RbCu2VS4 (Ama2); HSE06; length of lattice vector a: 7.530 Å; lattice constant b: 18.60 Å; lattice parameter c: 5.444 Å; density: 3.412 g cm⁻³; nearest-neighbor distance averaged over all atoms: 2.355 Å; avg. distance from Rb to its 19 NNs: 3.948 Å; vs experiment: a = 7.382, b = 18.187, c = 5.413 Å (293 K, diffraction, on the paper's own axes)
Ta6W5Nb (Immm), -0.5% (001) biaxial strain; r²SCAN; length of lattice vector a: 4.559 Å; lattice constant b: 6.441 Å; lattice parameter c: 13.81 Å; density: 17.18 g cm⁻³; nearest-neighbor distance averaged over all atoms: 2.786 Å; minimum distance from Nb to its nearest neighbors: 2.803 Å
HfRhIn5 (P4/mmm), at p = 2 GPa; r²SCAN; length of lattice vector a: 4.538 Å; lattice parameter c: 7.187 Å; density: 9.597 g cm⁻³; nearest-neighbor distance averaged over all atoms: 2.824 Å; minimum distance from Rh to its nearest neighbors: 2.716 Å; maximum first-shell Rh–neighbour separation r_max: 2.716 Å
HfSn2S6 (R-3), at p = 1.5 GPa; r²SCAN+D3(BJ); length of lattice vector a: 6.306 Å; lattice parameter c: 17.30 Å; density: 5.088 g cm⁻³; nearest-neighbor distance averaged over all atoms: 2.556 Å; minimum distance from S to its nearest neighbors: 2.556 Å; maximum first-shell S–neighbour separation r_max: 2.560 Å
Fe3Si (Fm-3m); revTPSS; length of lattice vector a: 5.530 Å; vs experiment: a = 5.64 Å
CdZn2Te3 (Cc); r²SCAN; length of lattice vector a: 7.659 Å; lattice constant b: 13.30 Å; lattice parameter c: 7.644 Å; density: 5.656 g cm⁻³; nearest-neighbor distance averaged over all atoms: 2.676 Å; conventional-cell β: 109.2 degrees
Rb2Cu2TiS4 (P4_2/mcm); revPBE; length of lattice vector a: 5.725 Å; lattice parameter c: 13.704 Å; vs experiment: a = 5.605, c = 13.154 Å (153 K, diffraction)
ordered Sn0.45Ge0.15Si0.4 (C2), +1% uniaxial deformation along [001]; r²SCAN; length of lattice vector a: 5.964 Å; lattice constant b: 29.87 Å; lattice parameter c: 6.041 Å; density: 4.663 g cm⁻³; nearest-neighbor distance averaged over all atoms: 2.552 Å; minimum distance from Si to its nearest neighbors: 2.451 Å
Nb10Mo (C2/m), at p = 2 GPa; r²SCAN; length of lattice vector a: 13.44 Å; lattice constant b: 4.672 Å; lattice parameter c: 7.070 Å; density: 8.810 g cm⁻³; nearest-neighbor distance averaged over all atoms: 2.777 Å; minimum distance from Mo to its nearest neighbors: 2.756 Å
Ta3TiVC5 (R3m); r²SCAN; length of lattice vector a: 3.109 Å; lattice parameter c: 37.69 Å
trirutile-type MgTa2O6, substitutional tellurium on the magnesium site, on 1 of 4 sublattice sites; r²SCAN; length of lattice vector a: 4.757 Å; lattice parameter c: 9.400 Å; doped-site bond distance d_avg, averaged over the 6 nearest neighbours: 2.282 Å; per-atom volume change ΔV/V0: 3.721 %
CdZnSe2 (R3m), +2% biaxial strain in the (0001) plane; r²SCAN; length of lattice vector a: 4.242 Å; lattice parameter c: 20.30 Å; density: 5.287 g cm⁻³; nearest-neighbor distance averaged over all atoms: 2.518 Å; minimum distance from Se to its nearest neighbors: 2.447 Å; maximum first-shell Se–neighbour separation r_max: 2.653 Å
ZnWO4 (P2/c); HSEsol; length of lattice vector a: 4.649 Å; lattice constant b: 5.678 Å; lattice parameter c: 4.875 Å; ∠(a, c): 90.61 degrees; vs experiment: a = 4.689 Å (single crystal, 293 K, single-crystal X-ray diffraction, on the paper's own axes)
stannite Cu2ZnGeS4 (I-42m); HSE06; length of lattice vector a: 5.309 Å; lattice parameter c: 10.73 Å; vs experiment: a = 5.342, c = 10.513 Å (stannite, 300 K)